DFT results

ordered KCaAs0.5P0.5 (P4mm, #99)
functional: r2SCAN+rVV10 shifted to the HSE06 gap
refractive index at long wavelengths: 2.33
electronic permittivity: 5.44
refractive index at 589 nm: 2.63
birefringence at long wavelengths: 0.043
birefringence at 589 nm: 0.039
onset of direct absorption at 1 per μm: 2.57 eV

Ti2FeRhSb2 (R3m)
functional: r2SCAN
field gradient Vzz (Fe): 0.03 ×10²¹ V/m²
field gradient Vzz (Rh): -2.72 ×10²¹ V/m²
field gradient's asymmetry (Rh): 0.00

indium(I) bromide (Fm-3m, #225)
functional: CHGNet 0.3.0 (machine-learned potential)
volume: 37.3 Å³ per atom
measured: InBr (Cmcm): volume = 32.67 Å³/atom (diffraction)

NaCuMnGeO4 (Pc)
functional: r2SCAN+U
remark: the magnetic order is undecided
magnetic moment: 0.62 μB per atom

Na2OSb2Sc2 (I4/mmm, #139)
functional: r2SCAN
states at the Fermi level per eV per atom of its element (Sc 3d): 0.050
states at the Fermi level per eV per atom of its element (Sb 5s): 0.00
states at the Fermi level per eV per atom of its element (Sb 5p): 0.10
states at the Fermi level per eV per atom of its element (O 2p): 0.009

AlB2BiO6 (C2, #5)
functional: r2SCAN
powder d: 2.22 pm/V
largest d with pump and harmonic polarised alike: 3.33 pm/V
Miller ratio: 0.289 pm/V

Y-Cu-Zn compound YCu5Zn7 (Imm2, #44)
functional: r2SCAN
wavelength (dip in reflectance): 400 nm
reflectance (dip in reflectance): 46 %

rubidium sodium mercury bromide (RbNa2Hg2Br7) (Imm2, #44)
functional: r2SCAN+rVV10
field gradient Vzz (Rb): 0.40 ×10²¹ V/m²
quadrupole coupling size (Rb): 1.28 MHz
highest NQR line (Rb): 0.642 MHz
field gradient Vzz (Na): 0.64 ×10²¹ V/m²
field gradient's asymmetry (Na): 0.89

Mo-Ag compound MoAg2 (Immm, #71)
functional: HSE06
remark: doubtful
magnetic moment: 0.56 μB per atom

Ge3PdTe4Y8 (R-3m, #166)
functional: r2SCAN+rVV10
volume: 27.2 Å³ per atom

Sc4GaGeC2 (P-6m2)
functional: r2SCAN
width of hyperbolic range: 0.56 eV
mean interband ε2 from 800 to 2500 nm: 14

LaNRh2Si2 (I4/mmm, #139)
functional: r2SCAN+rVV10
density of states within about 0.4 eV of the Fermi level: 0.370 states/eV per atom

Sc-Rh-Au compound ScRhAu2 (I-4m2, #119)
functional: r2SCAN
states at the Fermi level per eV per atom of its element (Sc 3d): 0.44
states at the Fermi level per eV per atom of its element (Rh 4d): 0.54
states at the Fermi level per eV per atom of its element (Au 5d): 0.070

Rb2PbSnBi2 (P3m1)
functional: r2SCAN+rVV10
electrons per atom (filled shells, Sn 5s): 1.7
band centre from the valence band top (filled shells, Sn 5s): -6.85 eV
electrons per atom (filled shells, Sn 5p): 2.6
band centre from the valence band top (filled shells, Sn 5p): -2.21 eV
electrons per atom (filled shells, Bi 6s): 1.7
band centre from the valence band top (filled shells, Bi 6s): -10.81 eV

Ca2Ge7O16 (P-4b2), Al on Ge's site, site 4g at 0.37 0.87 0
functional: HSE06
transition level above valence band (0/-1): 1.07 eV
transition level below conduction band (0/-1): 4.03 eV

NbO8Te2Y (Cmce, #64)
functional: HSE06
calculated band gap: 4.01 eV

BAs (110) deposited on ScAuSn (110)
functional: r2SCAN+rVV10
work of separation: 1.64 J/m²
shortest distance across: 2.36 Å
interface dipole: 0.654 eV

lithium magnesium germanate (Pmn21, #31)
functional: r2SCAN
field gradient Vzz (Li): -0.051 ×10²¹ V/m²
field gradient's asymmetry (Li): 0.10
quadrupole coupling size (Li): 0.049 MHz
highest NQR line (Li): 0.025 MHz
field gradient Vzz (Mg): -1.01 ×10²¹ V/m²
field gradient's asymmetry (Mg): 0.44

strontium palladium phosphide (SrPd5P2) (Immm, #71)
functional: r2SCAN
plasma frequency: 3.37 eV
rms Fermi velocity: 3.26 ×10⁵ m/s
resistivity times mean free path: 16.3 ×10⁻¹⁶ Ω m²
lowest plasma frequency: 2.76 eV
highest plasma frequency: 4.10 eV
resistivity times mean free path along best axis: 11.7 ×10⁻¹⁶ Ω m²

L12 GeNi3
functional: r2SCAN, at 300 K with vibrations
volume at 300 K with vibrations by r2SCAN: 11.16 Å³ per atom

Ca-Pd-Pt compound Ca2Pd5Pt5 (Pmmm, #47)
functional: r2SCAN
electrons per atom (filled shells, Pd 4d): 9.3
band centre from the Fermi level (filled shells, Pd 4d): -2.73 eV
electrons per atom (filled shells, Pt 5d): 9.0
band centre from the Fermi level (filled shells, Pt 5d): -3.16 eV

zinc gallium selenide (P-42m, #111), promethium-for-zinc substitution (Pm_Zn), optimal growth conditions for forming the defect
functional: r2SCAN with HSE06 band edges
formation energy with Fermi level in mid gap: 1.61 eV

WC-type ruthenium monoboride, uniaxial [11-20] strain of +0.8%
functional: HSE06
calculated band gap: 0.00 eV

Nb3Pt (110) deposited on YCrO3 (100)
functional: r2SCAN+rVV10
shortest distance across: 2.02 Å
interface dipole: -0.27 eV

Y2Ge2O7 (P43212)
functional: r2SCAN
elastic constant C44: 42.51 GPa
Poisson's ratio (Hill average): 0.318
longitudinal speed of sound in a polycrystal: 6.754 km/s
transverse speed of sound in a polycrystal: 3.488 km/s
elastic Debye temperature: 493.2 K

calcium platinum silicide (Ca3PtSi3) (C2/m, #12), (20-1) surface plane, Ca-terminated, with Ca and CaSi beneath
functional: r2SCAN
work function: 2.37 eV

C14H16Cu2N8S4 (P-1), at 2 GPa
functional: r2SCAN+D3(BJ)
lattice constant a: 6.875 Å
lattice constant b: 8.114 Å
lattice constant c: 8.565 Å
density: 2.147 g/cm³
mean distance to the nearest neighbour: 1.223 Å
shortest distance from C to its first shell of neighbours: 1.077 Å
measured: C14H16Cu2N8S4 (P-1): a = 7.668, b = 8.251, c = 8.861 Å (100 K, X-ray diffraction, on the paper's own axes)

CuAu-ordered Ga0.5Al0.5N (P-4m2, #115), at a temperature of 300 K
functional: r2SCAN
frequency below which heat is carried in 100 nm grains (50%): 179 cm-1
frequency below which heat is carried in 100 nm grains (90%): 347 cm-1

a-Si0.315C0.685:H (8 at.% H, ρ = 1.971 g/cm³)
functional: r2SCAN+rVV10
remark: a learned potential made the glass
Young's modulus: 132 GPa
mean bond length: 1.774 Å
formation energy: 0.461 eV/atom
pressure: -2.5 GPa

Au-Ga-Sn compound AuGaSn (Cmc21, #36)
functional: r2SCAN
volume: 21.2 Å³ per atom

Al3Ge2O14Sr3Ta (P321, #150)
functional: PBEsol
formation energy: -2.80 eV per atom

yttrium copper manganese telluride (YCuMnTe3) (Cmcm, #63), at a temperature of 300 K
functional: r2SCAN+rVV10
frequency below which heat is carried in 100 nm grains (50%): 36 cm-1
frequency below which heat is carried in 100 nm grains (90%): 97 cm-1